Calculated properties

| crystal | symmetry | system | theory | remark | result | experiment |
|---|---|---|---|---|---|---|
| MnHfF6 | R-3 | - | DFT (PBEsol) | - | magnetic moment 0.62 μB/atom | - |
| BaCrRuH7 | P42/mmc | - | DFT (r2SCAN) | not an altermagnet | spin polarisation of a current along its best direction 0.00 %; largest altermagnetic splitting 0.00 eV; mean altermagnetic splitting 0.000 eV | - |
| U(HPO3)2 (uranium(IV) phosphite) | P-3m1 | - | r2SCAN+rVV10 shifted to the HSE06 gap | - | refractive index at long wavelengths 1.67; electronic permittivity 2.79; refractive index at 589 nm 1.69; birefringence at long wavelengths 0.074; birefringence at 589 nm 0.081; Abbe number 49 | - |
| ordered Ba0.5Ca0.5 | Pmma | - | DFT (r2SCAN) | - | daylight through a 10 nm film 43 %; width of hyperbolic range 0.00 eV; mean interband ε2 from 800 to 2500 nm 22 | - |
| SeS | P1 | at 300 K | r2SCAN+rVV10 | - | frequency below which heat is carried in 100 nm grains (50%) 39 cm-1; frequency below which heat is carried in 100 nm grains (90%) 109 cm-1 | - |
| Hf5Al3N | P63/mcm | Y at infinite dilution | DFT (r2SCAN) | it replaces Hf; with a chemical potential of -0.28 eV for the replaced atom | heat of solution from its element 0.26 eV | - |
| monolayer GaSe/Re(0001) interface | - | - | r2SCAN+rVV10 | - | unrelaxed work of separation 1.048 J/m²; spacing 2.497 Å; work function of the contact 5.038 eV | - |
| KMnF4 (potassium tetrafluoromanganate(III)) | P21/c | - | r2SCAN+U | - | elastic constant (C46) -6.9 GPa | - |
| wurtzite-stannite CZTS | - | Fe-on-Sn substitution (Fe_Sn) | r2SCAN with HSE06 band edges | - | unpaired electrons (charge 0) 4; unpaired electrons (charge -1) 5 | - |
| amorphous Ta36Bi14Te50 oxide | - | - | r2SCAN+rVV10 | a learned potential made the glass | harmonic heat capacity (500 K) 0.363 J/(g K); harmonic heat capacity (600 K) 0.374 J/(g K) | - |
| La2MnScS6 | P21/c | - | DFT (r2SCAN) | - | elastic constant (C44) 47.9 GPa; elastic constant (C55) 33.5 GPa; elastic constant (C66) 33.9 GPa; elastic constant (C15) 4.6 GPa; elastic constant (C25) 0.5 GPa; elastic constant (C35) -0.6 GPa | - |
| CsTc(SO4)2 | P-3 | - | DFT (r2SCAN) | - | quadrupole coupling size (Tc) 62.4 MHz; highest NQR line (Tc) 10.4 MHz; field gradient Vzz (S) -3.02 ×10²¹ V/m²; field gradient's asymmetry (S) 0.35; quadrupole coupling size (S) 5.06 MHz; highest NQR line (S) 2.58 MHz | - |
| Sb2Te2S | R-3m | holes | HSE06 + spin-orbit coupling | - | Seebeck coefficient at 600 K (doping 1e+18 per cm³) 184 μV/K; Seebeck coefficient at 600 K (doping 1e+19 per cm³) 205 μV/K; Seebeck coefficient at 600 K (doping 1e+20 per cm³) 166 μV/K | - |
| pyrite-type platinum diantimonide | - | - | vdW-DF2 | - | formation energy -0.34 eV/atom | formation enthalpy = -0.556 eV per atom (at 298 K, by direct synthesis calorimetry) |
| Yb2Cu(BO3)2 | C2/m | - | DFT (r2SCAN) | - | site moments (Yb) 0.43 μB; site moments (Cu) 0.11 μB | - |
| ordered Ta2Ga0.5Al0.5 | P4/mcc | - | DFT (r2SCAN) | metallic, and in good metals electrons carry most of the heat | bulk over shear modulus 1.59; longitudinal sound speed 5.19 km/s; transverse sound speed 3.04 km/s; mean sound speed 3.37 km/s; Debye temperature 391 K; minimum lattice thermal conductivity 0.95 W/(m K) | - |
| Pd4Al3 | R-3 | - | DFT (r2SCAN) | elastically unstable | elastic constant (C15) 38.2 GPa | - |
| ordered Ga0.75Al0.25N | P-43m | N-on-Ga antisite defect (N_Ga) | r2SCAN with HSE06 band edges | - | unpaired electrons (charge +2) 0.00; unpaired electrons (charge +1) 1; unpaired electrons (charge 0) 0.00; unpaired electrons (charge -1) 1 | - |
| Sc2InY2N5 | C2/m | - | vdW-DF-cx | - | theoretical band gap 0.74 eV | - |
| Cs3TaS2Se2 | Fmm2 | -1% biaxial strain in the (001) plane | MACE-MPA-0 (machine-learned potential) | without LO-TO splitting | highest zone-center phonon 406 cm-1 | - |
| TaCu3Zn2 | P4/mmm | neutral vacancy on the Zn sublattice (V_Zn), 24-atom cell | DFT (r2SCAN) | - | density of states within about 0.4 eV of the Fermi level 0.457 states/eV per atom | - |
| NaMo3Se3 | P63/m | - | HSEsol | - | magnetic moment 0.00 μB/atom | - |
| Y2(CN2)NI | Cmmm | - | DFT (r2SCAN) | - | hole mass (along c) 0.69 m_e; hole mass (along a) 3.3 m_e; hole mass (along b) 4.2 m_e | - |
| D019 Ni3In | - | +1.5% biaxial strain in the (11-20) plane | HISS | doubtful: the cell isn't fully relaxed | magnetic moment 0.47 μB/atom | - |